InLiS₂ in Pna2₁ | r²SCAN+rVV10 | volume 23 A^3/atom [experiment: volume 22.43 Å³/atom (diffraction)]
ZnRh₂Y₂ in C2/c | DFT-PBEsol | volume 19 A^3/atom
ZnCu₂Ni in P4/mmm | DFT-r2SCAN | volume 11 A^3/atom [experiment: volume 12.01 Å³/atom (diffraction)]
LaAl in Cmcm | HSEsol | volume 26 A^3/atom
Nb₂MgC in R3̄m | OFR2 | volume 16 A^3/atom
In₃C₂ in P4/mmm | DFT-r2SCAN | volume 22 A^3/atom
HgZnS₂ in Pmn2₁ | AM05 | volume 23 A^3/atom
AlMg₂Si₂ in P4/mbm | DFT-r2SCAN | volume 18 A^3/atom
Nb₃Ta₃C₄ in Amm2 | DFT-PBEsol | volume 12 A^3/atom
Ga₃AuPt₄Y₂ in P4̄m2 | DFT-r2SCAN | volume 19 A^3/atom
C₈H₆ClNO in P2₁/c | r²SCAN+rVV10 | volume 10 A^3/atom
HfNb in P4/nmm | DFT-r2SCAN | volume 20 A^3/atom
Zn₂Hg₂MgO₅ in R3m | r²SCANh | volume 14 A^3/atom
Hf₄C₃ in R3̄m | DFT-r2SCAN | volume 14 A^3/atom
Ge₄SiC in P3m1, ε_biax = -3% in the (0001) plane | DFT-PBEsol | volume 18 A^3/atom
TlY₂RbTe₄ in P6̄m2 | SCAN+rVV10 | volume 36 A^3/atom
MnNi2Ga3 in P-3m1 | DFT-r2SCAN | volume 13 A^3/atom
Ni₁₄Tb₆B₄C in Amm2, spin-paired calculation | DFT-r2SCAN | volume 13 A^3/atom
In₂BN₂As in P3m1 | PET-OMat-S (machine-learned potential) | volume 16 A^3/atom
CoFe₁₈Ho₅As₁₂ in P6̄2m | DFT-r2SCAN | volume 15 A^3/atom
Ru₄TiY₃ in P4/mmm | TM | volume 18 A^3/atom
ZrSc₂SrO₆ in P4/mmm | DFT-PBEsol | volume 12 A^3/atom
GaPt₂Zr₂Sb in I4̄2d, 1 GPa | PET-MAD-S 1.6 (machine-learned potential) | volume 21 A^3/atom
Fe₄ZrHf₅ in P4/mmm | DFT-r2SCAN | volume 17 A^3/atom